{"compound": "normal spinel Mg2TiO4", "method": "DFT-r2SCAN", "stiffness coefficient c11 [GPa]": 263, "stiffness coefficient c12 [GPa]": 119, "stiffness coefficient c44 [GPa]": 102}
{"compound": "Y3Mg3RhPdCu", "space_group": "P-6, no. 174", "method": "DFT-r2SCAN", "stiffness coefficient c11 [GPa]": 96.5, "stiffness coefficient c12 [GPa]": 57.3, "stiffness coefficient c13 [GPa]": 65.2, "stiffness coefficient c33 [GPa]": 95.2, "stiffness coefficient c44 [GPa]": 32.4}
{"compound": "IrSb2", "space_group": "Pnnm, no. 58", "method": "DFT-r2SCAN", "stiffness coefficient c44 [GPa]": 51.8, "stiffness coefficient c55 [GPa]": 85.0, "stiffness coefficient c66 [GPa]": 109}
{"compound": "K3AlAs2", "space_group": "P-1", "method": "r2SCAN+rVV10", "stiffness coefficient c45 [GPa]": 0.0, "stiffness coefficient c46 [GPa]": -1.1, "stiffness coefficient c56 [GPa]": -2.5}
{"compound": "BaMnAlF7", "space_group": "C2/c, no. 15", "method": "r2SCAN+U", "stiffness coefficient c11 [GPa]": 103, "stiffness coefficient c12 [GPa]": 61.5, "stiffness coefficient c13 [GPa]": 46.1, "stiffness coefficient c22 [GPa]": 122, "stiffness coefficient c23 [GPa]": 46.8, "stiffness coefficient c33 [GPa]": 138}
{"compound": "Ca2AgZn", "space_group": "P21/m", "method": "DFT-r2SCAN", "stiffness coefficient c46 [GPa]": -1.5}
{"compound": "ScC", "space_group": "Pnma, no. 62", "method": "DFT-r2SCAN", "stiffness coefficient c11 [GPa]": 278, "stiffness coefficient c12 [GPa]": 65.9, "stiffness coefficient c13 [GPa]": 107, "stiffness coefficient c22 [GPa]": 364, "stiffness coefficient c23 [GPa]": 86.8, "stiffness coefficient c33 [GPa]": 297}
{"compound": "Sc5Se2", "space_group": "C2/c", "method": "DFT-r2SCAN", "stiffness coefficient c44 [GPa]": 44.1, "stiffness coefficient c55 [GPa]": 51.7, "stiffness coefficient c66 [GPa]": 10.8, "stiffness coefficient c15 [GPa]": 2.9, "stiffness coefficient c25 [GPa]": 4.2, "stiffness coefficient c35 [GPa]": 2.4}
{"compound": "YMgZn11", "space_group": "C2/m, no. 12", "method": "DFT-r2SCAN", "stiffness coefficient c46 [GPa]": -0.7}
{"compound": "Na2MoO2F4", "space_group": "P21/c", "method": "DFT-r2SCAN", "stiffness coefficient c44 [GPa]": 7.5, "stiffness coefficient c55 [GPa]": 7.2, "stiffness coefficient c66 [GPa]": 29.1, "stiffness coefficient c15 [GPa]": 0.9, "stiffness coefficient c25 [GPa]": 0.1, "stiffness coefficient c35 [GPa]": 5.5}
{"compound": "SrCa3Cu2O6", "space_group": "Cm, no. 8", "method": "r2SCAN and HSE06", "stiffness coefficient c44 [GPa]": 48.5, "stiffness coefficient c55 [GPa]": 56.6, "stiffness coefficient c66 [GPa]": 97.1, "stiffness coefficient c15 [GPa]": 25.7, "stiffness coefficient c25 [GPa]": 17.2, "stiffness coefficient c35 [GPa]": -6.9}
{"compound": "Sc3ZnGa", "space_group": "Cmcm, no. 63", "method": "DFT-r2SCAN", "stiffness coefficient c44 [GPa]": 74.6, "stiffness coefficient c55 [GPa]": 29.2, "stiffness coefficient c66 [GPa]": 74.4}
{"compound": "β-CrPO4", "method": "r2SCAN+U", "stiffness coefficient c44 [GPa]": 112, "stiffness coefficient c55 [GPa]": 108, "stiffness coefficient c66 [GPa]": 78.7}
{"compound": "Y2RhCuAl4", "space_group": "Amm2", "method": "DFT-r2SCAN", "stiffness coefficient c11 [GPa]": 164, "stiffness coefficient c12 [GPa]": 88.3, "stiffness coefficient c13 [GPa]": 43.4, "stiffness coefficient c22 [GPa]": 177, "stiffness coefficient c23 [GPa]": 66.0, "stiffness coefficient c33 [GPa]": 135}
{"compound": "Co3TeO8", "space_group": "P6_3mc, no. 186", "method": "r2SCAN+U", "stiffness coefficient c11 [GPa]": 285, "stiffness coefficient c12 [GPa]": 93.2, "stiffness coefficient c13 [GPa]": 87.4, "stiffness coefficient c33 [GPa]": 252, "stiffness coefficient c44 [GPa]": 87.8}
{"compound": "AlNb3(AsO4)6", "space_group": "R3, no. 146", "method": "DFT-r2SCAN", "stiffness coefficient c15 [GPa]": 1.6}
{"compound": "TiPt6In", "space_group": "P4/mmm, no. 123", "method": "DFT-r2SCAN", "stiffness coefficient c11 [GPa]": 324, "stiffness coefficient c12 [GPa]": 194, "stiffness coefficient c13 [GPa]": 188, "stiffness coefficient c33 [GPa]": 316, "stiffness coefficient c44 [GPa]": 98.0, "stiffness coefficient c66 [GPa]": 115}
{"compound": "Ru3Al2Si3", "space_group": "P-1", "method": "DFT-r2SCAN", "stiffness coefficient c24 [GPa]": 21.7, "stiffness coefficient c25 [GPa]": 2.9, "stiffness coefficient c26 [GPa]": -14.4, "stiffness coefficient c34 [GPa]": -2.2, "stiffness coefficient c35 [GPa]": 0.8, "stiffness coefficient c36 [GPa]": 10.6}
{"compound": "YAu4Si2", "space_group": "Cmmm, no. 65", "method": "DFT-r2SCAN", "stiffness coefficient c11 [GPa]": 171, "stiffness coefficient c12 [GPa]": 118, "stiffness coefficient c13 [GPa]": 71.0, "stiffness coefficient c22 [GPa]": 179, "stiffness coefficient c23 [GPa]": 120, "stiffness coefficient c33 [GPa]": 176}
{"compound": "Ca4MgAg3", "space_group": "P4/mmm", "method": "DFT-r2SCAN", "stiffness coefficient c11 [GPa]": 54.3, "stiffness coefficient c12 [GPa]": 23.3, "stiffness coefficient c13 [GPa]": 28.3, "stiffness coefficient c33 [GPa]": 48.3, "stiffness coefficient c44 [GPa]": 13.3, "stiffness coefficient c66 [GPa]": 9.9}
{"compound": "Fe5O4F8", "space_group": "Cmmm, no. 65", "method": "r2SCAN+U", "stiffness coefficient c11 [GPa]": 251, "stiffness coefficient c12 [GPa]": 19.0, "stiffness coefficient c13 [GPa]": 66.6, "stiffness coefficient c22 [GPa]": 211, "stiffness coefficient c23 [GPa]": 55.5, "stiffness coefficient c33 [GPa]": 225}
{"compound": "Zr4AlC2Se", "space_group": "P-6m2, no. 187", "method": "DFT-r2SCAN", "stiffness coefficient c11 [GPa]": 285, "stiffness coefficient c12 [GPa]": 70.1, "stiffness coefficient c13 [GPa]": 76.5, "stiffness coefficient c33 [GPa]": 263, "stiffness coefficient c44 [GPa]": 111}
{"compound": "C40 TaSi2", "space_group": "P6_222, no. 180", "measured": "C11 = 375.3 GPa (resonant ultrasound spectroscopy), C12 = 78.4 GPa (resonant ultrasound spectroscopy), C13 = 90.1 GPa (resonant ultrasound spectroscopy), C33 = 467.7 GPa (resonant ultrasound spectroscopy), C44 = 143.7 GPa (resonant ultrasound spectroscopy)", "method": "DFT-r2SCAN", "stiffness coefficient c11 [GPa]": 383, "stiffness coefficient c12 [GPa]": 75.9, "stiffness coefficient c13 [GPa]": 92.3, "stiffness coefficient c33 [GPa]": 493, "stiffness coefficient c44 [GPa]": 149}
{"compound": "TiPtZn", "space_group": "P-3m1", "method": "DFT-r2SCAN", "stiffness coefficient c11 [GPa]": 263, "stiffness coefficient c12 [GPa]": 152, "stiffness coefficient c13 [GPa]": 101, "stiffness coefficient c33 [GPa]": 258, "stiffness coefficient c44 [GPa]": 3.2, "stiffness coefficient c14 [GPa]": 15.3}
{"compound": "Ca2CrTaO6", "space_group": "P2_1/m, no. 11", "method": "r2SCAN+U", "stiffness coefficient c44 [GPa]": 112, "stiffness coefficient c55 [GPa]": 117, "stiffness coefficient c66 [GPa]": 99.0, "stiffness coefficient c15 [GPa]": 3.6, "stiffness coefficient c25 [GPa]": -4.3, "stiffness coefficient c35 [GPa]": 1.5}
{"compound": "ZnAl2Te4", "space_group": "I-4", "method": "r2SCAN+rVV10", "stiffness coefficient c16 [GPa]": 0.4}
{"compound": "BaSrMgWO6", "space_group": "F-43m, no. 216", "method": "DFT-r2SCAN", "stiffness coefficient c11 [GPa]": 239, "stiffness coefficient c12 [GPa]": 91.0, "stiffness coefficient c44 [GPa]": 97.5}
{"compound": "SmTl3", "space_group": "Pm-3m, no. 221", "method": "DFT-r2SCAN", "stiffness coefficient c11 [GPa]": 76.1, "stiffness coefficient c12 [GPa]": 43.8, "stiffness coefficient c44 [GPa]": 23.1}
{"compound": "Al(HPO4)(H2PO4)·H2O", "space_group": "P2_1/c, no. 14", "method": "r2SCAN+rVV10", "stiffness coefficient c11 [GPa]": 89.5, "stiffness coefficient c12 [GPa]": 25.1, "stiffness coefficient c13 [GPa]": 18.8, "stiffness coefficient c22 [GPa]": 97.6, "stiffness coefficient c23 [GPa]": 48.1, "stiffness coefficient c33 [GPa]": 141}
{"compound": "Sc2TiVO6", "space_group": "R3", "method": "r2SCAN+U", "stiffness coefficient c11 [GPa]": 318, "stiffness coefficient c12 [GPa]": 158, "stiffness coefficient c13 [GPa]": 124, "stiffness coefficient c33 [GPa]": 262, "stiffness coefficient c44 [GPa]": 95.8, "stiffness coefficient c14 [GPa]": -1.2}
{"compound": "Y6SiSe3S2", "space_group": "C2/m, no. 12", "method": "DFT-r2SCAN", "stiffness coefficient c11 [GPa]": 148, "stiffness coefficient c12 [GPa]": 42.3, "stiffness coefficient c13 [GPa]": 57.9, "stiffness coefficient c22 [GPa]": 147, "stiffness coefficient c23 [GPa]": 58.4, "stiffness coefficient c33 [GPa]": 131}
{"compound": "AM-1 (Na2TiSi4O11·2H2O)", "method": "DFT-r2SCAN", "stiffness coefficient c11 [GPa]": 108, "stiffness coefficient c12 [GPa]": 53.8, "stiffness coefficient c13 [GPa]": 29.8, "stiffness coefficient c33 [GPa]": 58.0, "stiffness coefficient c44 [GPa]": 20.5, "stiffness coefficient c66 [GPa]": 55.2}